B2 YIr [Pm-3m]; LAK; mean atomic volume: 20.7 A^3/atom; vs lab value: volume 19.65 Å³/atom (diffraction)
orthorhombic CeFe2B5C [Imm2, no. 44]; PBE; crystal density: 6.66 g/cm3; E_hull (compound itself excluded from the hull): 86 meV atom⁻¹; cohesive energy E_c: 6.34 eV/atom; DOS at E_F: 0.52 per eV per atom
orthorhombic CaPdIn [Pnma, no. 62]; r2SCAN; transport spin polarisation P_t (negative for minority spin): 0.0 %; plasma energy ratio max(ħω_p)/min(ħω_p): 1.41
ReO3-type tungstic oxide, [001] axis strained uniaxially by +1.6%; LAK; lowest optical phonon frequency at Γ (imaginary shown as negative): -363.0 1/cm